compound  symmetry  case  observed  functional  remark  result
Sr2TmSbO6  P21/c  at 600 K  -  DFT-r2SCAN  -  lattice thermal conductivity κL of an individual 100 nm crystallite along the a axis 1.7 W/(m K); grain-interior phonon thermal conductivity parallel to b at 100 nm grain size 1.7 W/(m K); lattice thermal conductivity κL of an individual 100 nm crystallite along the c axis 1.7 W/(m K)
V4PtB4  No. 71  -  -  DFT-r2SCAN  -  calculated band gap 0.00 eV
CaAgIn3  I4mm  -  -  DFT-r2SCAN  -  resistivity–mean free path product along the worst axis 39.8 ×10⁻¹⁶ Ω m²
Ti2Zn2In  No. 65  -  -  DFT-r2SCAN  -  lightness in the CIE L*a*b* color space 76; CIELAB red-green coordinate a* 0.00; b* value 6; C* 6
Sr2MnSi2O7  P-421m  -  -  r2SCAN+U and HSE06  signs depend on the cell's orientation  piezoelectric stress coefficient e14 -0.03 C/m²; piezoelectric stress coefficient e36 -0.15 C/m²
Sc3ZrSn  P21/m  -  -  DFT-r2SCAN  metallic, and in good metals electrons carry most of the heat  bulk-to-shear modulus ratio 1.83; longitudinal wave velocity 5.11 km s⁻¹; transverse wave speed cT 2.87 km s⁻¹; average sound velocity 3.20 km s⁻¹; Debye temperature TD 335 K; minimum lattice contribution to the thermal conductivity 0.75 W/(m K)
non-crystalline Ge49S5Se29Te17  -  -  -  r2SCAN with HSE06's shift  a learned potential made the glass; this method failed a lab check: Tauc gap, between like materials  calculated optical band gap (Tauc) 0.540 eV
LaScPt2  No. 166  -  -  DFT-r2SCAN  -  formation enthalpy -1.21 eV atom⁻¹
VFePd6  No. 123  -  -  DFT-r2SCAN  metallic, and in good metals electrons carry most of the heat  bulk-to-shear modulus ratio 2.39; longitudinal wave velocity 5.21 km s⁻¹; transverse wave speed cT 2.70 km s⁻¹; average sound velocity 3.02 km s⁻¹; Debye temperature TD 369 K; minimum lattice contribution to the thermal conductivity 1.0 W/(m K)
K4VP2S9  Pna21  -  -  r2SCAN+rVV10  -  bulk modulus 22 GPa
Cr2GaN  R3m  spins ferromagnetic  -  DFT-PBEsol  -  formation enthalpy -0.41 eV atom⁻¹
Mn2Pd9Ag  No. 123  neutral manganese-site vacancy, 48-atom simulation cell  -  BEEF-vdW  -  N(E) within ~0.4 eV of EF 0.917 states/eV per atom; near-EF spin polarization -5.62 %; cell spin magnetic moment 35.88 μB; largest local spin magnetic moment μ_spin 4.009 μB
Sr2PdAl7  No. 115  -  -  DFT-r2SCAN  -  plasma frequency ωp 4.42 eV; √⟨v_F²⟩ 6.87 ×10⁵ m/s; bulk resistivity × electron mean free path 18.4 ×10⁻¹⁶ Ω m²; lowest Drude plasma frequency 2.90 eV; Drude plasma energy (maximum over directions) 5.01 eV; resistivity–mean free path product along the best axis 14.7 ×10⁻¹⁶ Ω m²
SrPdIrO6  No. 163  -  -  DFT-HSE06  -  calculated band gap 1.88 eV
Sc3Ru3SiAs2  No. 189  -  -  DFT-r2SCAN  -  Re(ε) at 633 nm 9.6; absorptive part ε2 of the complex permittivity for 633 nm light 24
PrBS3  No. 33  -  -  DFT-r2SCAN  -  powder SHG coefficient 14.8 pm/V; d_max for E(2ω) ∥ E(ω) 22.3 pm/V; Miller coefficient 0.113 pm/V
GdNi  No. 63  -  volume 20.62 Å³/atom (diffraction)  r2SCAN0  -  atomic volume 20.5 A^3/atom
GeSi7O16  No. 152  -  -  DFT-r2SCAN  -  electron polaron coupling constant α 1.79; polaron binding energy for electrons 179 meV; polaron-renormalized electron effective mass 0.80 m₀; average ħω_LO 98 meV
Ba3In3Ge2SbO14  No. 150  -  -  DFT-PBEsol  -  bulk modulus 87 GPa
WMoS4  Amm2  -  -  r2SCAN+rVV10  -  total-energy difference E(nonpolar reference) − E(polar) 838 meV/atom
Cd2Zr3O8  No. 12  biaxially strained by +1% in the (010) plane  -  PET-MAD-S 1.6 (machine-learned potential)  -  strain energy 1.833 meV/atom; direction-averaged in-plane stress σip (positive for tension) 2.100 GPa
KLiNpBr5  No. 15  -  -  r2SCAN+U  -  absolute value of the nuclear quadrupole coupling constant of lithium 0.022 MHz; highest NQR transition frequency for Li 0.011 MHz
SrCaPt8B2  P6/mmm  -  -  DFT-r2SCAN  -  lightness in the CIE L*a*b* color space 80; CIELAB red-green coordinate a* 0.00; b* value 6; C* 6
CuInSeS  No. 24  neutral selenium-site vacancy, selenium chemical potential at its upper limit  -  DFT-r2SCAN  -  formation energy without structural relaxation 3.27 eV; variation of the total magnetic moment 0.0 μB
Co2Al9  P21/c  -  -  DFT-r2SCAN  -  averaged Co self-IFC 205 N/m; averaged Al self-IFC 120 N/m
Co2Pd2AsP  No. 99  -  -  DFT-r2SCAN  -  mean Bader effective charge QB of Co 0.14 e; mean Bader effective charge QB of Pd 0.02 e; mean Bader effective charge QB of As -0.14 e; mean Bader effective charge QB of P -0.20 e
Zr2S3Te  No. 156  same cell size and shape as Pt2S3Te  -  HSE06+D3(BJ)  doubtful: it relaxed to a cell whose proportions differ from the given one's by over 8%  N(E) within ~0.2 eV of EF 0.169 states/eV per atom
Ba2Mg3AlGe4  No. 115  -  -  DFT-r2SCAN  -  Ba 5p orbital occupancy per atom 6.0; EF-referenced center of mass of the occupied Ba 5p partial DOS -13.99 eV; Al 3p orbital occupancy per atom 2.1; EF-referenced center of mass of the occupied Al 3p partial DOS -4.30 eV; Ge 4s orbital occupancy per atom 1.7; EF-referenced center of mass of the occupied Ge 4s partial DOS -8.44 eV
LaZnAl3  No. 119  -  -  DFT-PBEsol  -  formation enthalpy -0.38 eV atom⁻¹
Zn3Cd2In2S8  No. 22  biaxially strained by -3.6% in the (001) plane  -  DFT (LDA)  -  calculated band gap 1.17 eV
BaP3  No. 14  -  -  r2SCAN + SOC  -  thermoelectric power of the undoped crystal at 900 K with density-of-states scattering -90 μV/K
Ca2TiWO6  No. 14  -  -  r2SCAN+U  -  mass density 5.83 g/cm^3; energy relative to competing phases 51 meV/atom